Compound	Space group	Method	Result	experimental value
CaZn5Al2	Immm	r2SCAN	energy above the convex hull 79 meV/atom; cohesive energy of the solid 2.24 eV per atom; DOS at the Fermi level 0.25 per eV per atom; unenhanced Sommerfeld coefficient γ 4.72 mJ/(mol K²); D_calc 4.92 g/cm3	-
monoclinic AuSe	C2/c	r2SCAN	energy above the convex hull 33 meV/atom; cohesive energy of the solid 3.07 eV per atom; DOS at the Fermi level 0.26 per eV per atom; unenhanced Sommerfeld coefficient γ 1.22 mJ/(mol K²); D_calc 10.03 g/cm3; formation energy with SOC -0.092 eV per atom	AuSe (C2/m): formation enthalpy = -8.36 kJ/mol (with 3–5% of the gold replaced by silver, at 298 K, by solid-state galvanic cells)
tetragonal Ta₈Au	I4/mmm	r2SCAN	energy above the convex hull 0.0 meV/atom; cohesive energy of the solid 7.51 eV per atom; DOS at the Fermi level 0.69 per eV per atom; unenhanced Sommerfeld coefficient γ 14.58 mJ/(mol K²); D_calc 16.97 g/cm3; formation energy with SOC -0.075 eV per atom	-
orthorhombic GdMoC₂	Pnma	r2SCAN	energy above the convex hull 31 meV/atom; cohesive energy of the solid 6.52 eV per atom; DOS at the Fermi level 0.32 per eV per atom; unenhanced Sommerfeld coefficient γ 3.00 mJ/(mol K²); D_calc 8.68 g/cm3	-
orthorhombic LaRh₂P	Cmcm	r2SCAN	energy above the convex hull 0.0 meV/atom; cohesive energy of the solid 5.71 eV per atom; DOS at the Fermi level 0.46 per eV per atom; unenhanced Sommerfeld coefficient γ 4.32 mJ/(mol K²); D_calc 8.52 g/cm3	-
tetragonal Ti₃TaIr₁₂	P4/mmm	r2SCAN	energy above the convex hull 0.0 meV/atom; cohesive energy of the solid 7.50 eV per atom; DOS at the Fermi level 0.55 per eV per atom; unenhanced Sommerfeld coefficient γ 20.8 mJ/(mol K²); D_calc 18.94 g/cm3; formation energy with SOC -0.774 eV per atom	-
orthorhombic BaCu₅Al₂	Immm	r2SCAN	energy above the convex hull 219 meV/atom; cohesive energy of the solid 3.58 eV per atom; DOS at the Fermi level 0.48 per eV per atom; unenhanced Sommerfeld coefficient γ 9.04 mJ/(mol K²); D_calc 6.06 g/cm3	-
CaCu9Ge4	I4/mcm	r2SCAN	energy above the convex hull 0.0 meV/atom; cohesive energy of the solid 3.91 eV per atom; DOS at the Fermi level 0.19 per eV per atom; unenhanced Sommerfeld coefficient γ 6.2 mJ/(mol K²); D_calc 7.60 g/cm3	-